Simulation summary

Formula & Space group & Method & Result & experiment \\
\hline
TaRu3 & Pm-3m & r2SCAN & electron–phonon mass-enhancement parameter λ 0.76; partial λ of the lowest three phonon branches relative to λ$_{tot}$ 32 %; T$_c$ 6.2 K; superconducting critical temperature T$_c$ (anisotropic calculation) 6.7 K; McMillan superconducting critical temperature 6.5 K; Allen–Dynes T$_c$ 6.7 K & - \\
AgAl$_2$ & P$\bar{3}$m1, No. 164 & r2SCAN & electron–phonon mass-enhancement parameter λ 0.31; partial λ of the lowest three phonon branches relative to λ$_{tot}$ 29 %; T$_c$ 0.00 K; superconducting critical temperature T$_c$ (anisotropic calculation) 0.00 K; electronic specific heat coefficient γ including electron-phonon enhancement 2.3 mJ/(K² mol of formula units); total density of states at E$_F$ (spin up + spin down) 0.25 per eV per atom & - \\
LaCo$_2$B$_2$ & I4/mmm, No. 139 & r2SCAN & electron–phonon mass-enhancement parameter λ 0.34; partial λ of the lowest three phonon branches relative to λ$_{tot}$ 43 %; T$_c$ 0.00 K; superconducting critical temperature T$_c$ (anisotropic calculation) 0.19 K; electronic specific heat coefficient γ including electron-phonon enhancement 6.3 mJ/(K² mol of formula units); total density of states at E$_F$ (spin up + spin down) 0.40 per eV per atom & - \\
Pd$_3$Te$_2$ & R32, No. 155 & r2SCAN & electron–phonon mass-enhancement parameter λ 0.20; partial λ of the lowest three phonon branches relative to λ$_{tot}$ 31 %; T$_c$ 0.00 K; superconducting critical temperature T$_c$ (anisotropic calculation) 0.00 K; electronic specific heat coefficient γ including electron-phonon enhancement 4.7 mJ/(K² mol of formula units); total density of states at E$_F$ (spin up + spin down) 0.33 per eV per atom & - \\
TaNb$_2$Sn & P4$_2$/mmc, No. 131 & r2SCAN & electron–phonon mass-enhancement parameter λ 1.40; partial λ of the lowest three phonon branches relative to λ$_{tot}$ 32 %; T$_c$ 14 K; superconducting critical temperature T$_c$ (anisotropic calculation) 15 K; McMillan superconducting critical temperature 14 K; Allen–Dynes T$_c$ 15 K & TaNb2Sn (Pm-3n): superconducting temperature 16.4 K \\
AuSn & Pnma, No. 62 & r2SCAN & electron–phonon mass-enhancement parameter λ 0.77; partial λ of the lowest three phonon branches relative to λ$_{tot}$ 27 %; T$_c$ 2.6 K; superconducting critical temperature T$_c$ (anisotropic calculation) 2.6 K; McMillan superconducting critical temperature 2.8 K; Allen–Dynes T$_c$ 2.9 K & AuSn (B8_1, P63/mmc): superconducting temperature 1.25 K \\
Zr2CSb & P63/mmc & PBEsol + SOC & electron–phonon mass-enhancement parameter λ 0.50; partial λ of the lowest three phonon branches relative to λ$_{tot}$ 31 %; T$_c$ 1.2 K; superconducting critical temperature T$_c$ (anisotropic calculation) 1.4 K; McMillan superconducting critical temperature 1.5 K; Allen–Dynes T$_c$ 1.5 K & - \\
MoAl5 & P6322 & r2SCAN & electron–phonon mass-enhancement parameter λ 0.16; partial λ of the lowest three phonon branches relative to λ$_{tot}$ 11 %; T$_c$ 0.00 K; superconducting critical temperature T$_c$ (anisotropic calculation) 0.00 K; electronic specific heat coefficient γ including electron-phonon enhancement 2.6 mJ/(K² mol of formula units); total density of states at E$_F$ (spin up + spin down) 0.16 per eV per atom & - \\
aurostibite (AuSb$_2$) & - & r2SCAN & electron–phonon mass-enhancement parameter λ 0.39; partial λ of the lowest three phonon branches relative to λ$_{tot}$ 23 %; T$_c$ 0.12 K; superconducting critical temperature T$_c$ (anisotropic calculation) 0.17 K; McMillan superconducting critical temperature 0.15 K; Allen–Dynes T$_c$ 0.15 K & superconducting temperature 0.58 K \\
Nb$_3$P & P4$_2$/n, No. 86 & PBEsol & electron–phonon mass-enhancement parameter λ 0.52; partial λ of the lowest three phonon branches relative to λ$_{tot}$ 8 %; T$_c$ 1.8 K; superconducting critical temperature T$_c$ (anisotropic calculation) 1.9 K; McMillan superconducting critical temperature 2.0 K; Allen–Dynes T$_c$ 2.1 K & superconducting temperature 1.8 K (Ti3P type (tP32)) \\
Y$_2$CuAuAl$_6$ & P4mm, No. 99 & r2SCAN & electron–phonon mass-enhancement parameter λ 0.25; partial λ of the lowest three phonon branches relative to λ$_{tot}$ 24 %; T$_c$ 0.00 K; superconducting critical temperature T$_c$ (anisotropic calculation) 0.00 K; electronic specific heat coefficient γ including electron-phonon enhancement 7.1 mJ/(K² mol of formula units); total density of states at E$_F$ (spin up + spin down) 0.24 per eV per atom & - \\
Ta$_2$VSe$_2$S$_4$ & R3m, No. 160 & PBEsol & minority-spin electron-phonon coupling constant λ 1.46; minority-spin transport electron-phonon coupling constant 1.57 & - \\
HfMoP & P-62m & r2SCAN & electron–phonon mass-enhancement parameter λ 0.27; partial λ of the lowest three phonon branches relative to λ$_{tot}$ 16 %; T$_c$ 0.00 K; superconducting critical temperature T$_c$ (anisotropic calculation) 0.00 K; electronic specific heat coefficient γ including electron-phonon enhancement 2.9 mJ/(K² mol of formula units); total density of states at E$_F$ (spin up + spin down) 0.33 per eV per atom & - \\
SmRh3C & Pm-3m & r2SCAN & electron–phonon mass-enhancement parameter λ 0.19; partial λ of the lowest three phonon branches relative to λ$_{tot}$ 27 %; superconducting transition temperature neglecting 4f magnetic moments 0.00 K; anisotropic-gap critical temperature with the 4f electrons treated as non-magnetic 0.00 K; electronic specific heat coefficient γ including electron-phonon enhancement 1.7 mJ/(K² mol of formula units); total density of states at E$_F$ (spin up + spin down) 0.12 per eV per atom & - \\
YNiGe$_2$ & Cmcm, No. 63 & r2SCAN & electron–phonon mass-enhancement parameter λ 0.51; partial λ of the lowest three phonon branches relative to λ$_{tot}$ 25 %; T$_c$ 1.2 K; superconducting critical temperature T$_c$ (anisotropic calculation) 1.5 K; McMillan superconducting critical temperature 1.3 K; Allen–Dynes T$_c$ 1.4 K & - \\
hexagonal Sc$_3$In & - & PBEsol & minority-spin electron-phonon coupling constant λ 0.18; minority-spin transport electron-phonon coupling constant 0.20 & - \\
tetragonal WSi$_2$ & - & r2SCAN & electron–phonon mass-enhancement parameter λ 0.08; partial λ of the lowest three phonon branches relative to λ$_{tot}$ 52 %; T$_c$ 0.00 K; superconducting critical temperature T$_c$ (anisotropic calculation) 0.00 K; electronic specific heat coefficient γ including electron-phonon enhancement 0.49 mJ/(K² mol of formula units); total density of states at E$_F$ (spin up + spin down) 0.06 per eV per atom & - \\
Heusler ScPd2Sn & Fm-3m & r2SCAN & electron–phonon mass-enhancement parameter λ 0.75; partial λ of the lowest three phonon branches relative to λ$_{tot}$ 65 %; T$_c$ 2.7 K; superconducting critical temperature T$_c$ (anisotropic calculation) 3.0 K; McMillan superconducting critical temperature 2.9 K; Allen–Dynes T$_c$ 3.0 K & electron–phonon coupling constant 0.52 (polycrystal, by McMillan's formula, inverted McMillan formula from Tc and the Debye temperature), superconducting temperature 2.25 K (BiF3 type) \\
YPtP & P$\bar{6}$m2, No. 187 & r2SCAN & electron–phonon mass-enhancement parameter λ 0.41; partial λ of the lowest three phonon branches relative to λ$_{tot}$ 42 %; T$_c$ 0.30 K; superconducting critical temperature T$_c$ (anisotropic calculation) 0.46 K; McMillan superconducting critical temperature 0.36 K; Allen–Dynes T$_c$ 0.37 K & - \\
LaMg$_8$Zn$_4$ & I4/mmm, No. 139 & r2SCAN & electron–phonon mass-enhancement parameter λ 0.25; partial λ of the lowest three phonon branches relative to λ$_{tot}$ 22 %; T$_c$ 0.00 K; superconducting critical temperature T$_c$ (anisotropic calculation) 0.00 K; electronic specific heat coefficient γ including electron-phonon enhancement 11 mJ/(K² mol of formula units); total density of states at E$_F$ (spin up + spin down) 0.28 per eV per atom & - \\
BaIn$_2$ & Imma, No. 74 & r2SCAN & electron–phonon mass-enhancement parameter λ 0.18; partial λ of the lowest three phonon branches relative to λ$_{tot}$ 19 %; T$_c$ 0.00 K; superconducting critical temperature T$_c$ (anisotropic calculation) 0.00 K; electronic specific heat coefficient γ including electron-phonon enhancement 1.7 mJ/(K² mol of formula units); total density of states at E$_F$ (spin up + spin down) 0.20 per eV per atom & - \\
PrPt$_3$B & P4mm, No. 99 & r2SCAN & electron–phonon mass-enhancement parameter λ 0.10; partial λ of the lowest three phonon branches relative to λ$_{tot}$ 31 %; superconducting transition temperature neglecting 4f magnetic moments 0.00 K; anisotropic-gap critical temperature with the 4f electrons treated as non-magnetic 0.00 K; electronic specific heat coefficient γ including electron-phonon enhancement 1.5 mJ/(K² mol of formula units); total density of states at E$_F$ (spin up + spin down) 0.11 per eV per atom & - \\
Fe$_7$Al & I4/mmm, No. 139 & PBEsol & minority-spin electron-phonon coupling constant λ 0.28; minority-spin transport electron-phonon coupling constant 0.28 & - \\
SrPtIn6 & P4/mmm & r2SCAN & electron–phonon mass-enhancement parameter λ 0.39; partial λ of the lowest three phonon branches relative to λ$_{tot}$ 25 %; T$_c$ 0.11 K; superconducting critical temperature T$_c$ (anisotropic calculation) 0.12 K; McMillan superconducting critical temperature 0.14 K; Allen–Dynes T$_c$ 0.14 K & - \\
Nb6Ni16Ge7 & Fm-3m & r2SCAN & electron–phonon mass-enhancement parameter λ 0.34; partial λ of the lowest three phonon branches relative to λ$_{tot}$ 8 %; T$_c$ 0.00 K; superconducting critical temperature T$_c$ (anisotropic calculation) 0.00 K; electronic specific heat coefficient γ including electron-phonon enhancement 65 mJ/(K² mol of formula units); total density of states at E$_F$ (spin up + spin down) 0.71 per eV per atom & - \\
BaSn3 & P63/mmc & r2SCAN & electron–phonon mass-enhancement parameter λ 0.77; partial λ of the lowest three phonon branches relative to λ$_{tot}$ 37 %; T$_c$ 2.6 K; superconducting critical temperature T$_c$ (anisotropic calculation) 2.8 K; McMillan superconducting critical temperature 2.8 K; Allen–Dynes T$_c$ 3.0 K & - \\
Zr2PdCu3In2 & P-4m2 & r2SCAN & electron–phonon mass-enhancement parameter λ 0.23; partial λ of the lowest three phonon branches relative to λ$_{tot}$ 30 %; T$_c$ 0.00 K; superconducting critical temperature T$_c$ (anisotropic calculation) 0.00 K; electronic specific heat coefficient γ including electron-phonon enhancement 5.3 mJ/(K² mol of formula units); total density of states at E$_F$ (spin up + spin down) 0.23 per eV per atom & - \\
LaNiZnSn$_2$ & P4/nmm, No. 129 & PBEsol + SOC & electron–phonon mass-enhancement parameter λ 0.30; partial λ of the lowest three phonon branches relative to λ$_{tot}$ 25 %; T$_c$ 0.00 K; superconducting critical temperature T$_c$ (anisotropic calculation) 0.00 K; electronic specific heat coefficient γ including electron-phonon enhancement 5.8 mJ/(K² mol of formula units); total density of states at E$_F$ (spin up + spin down) 0.38 per eV per atom & - \\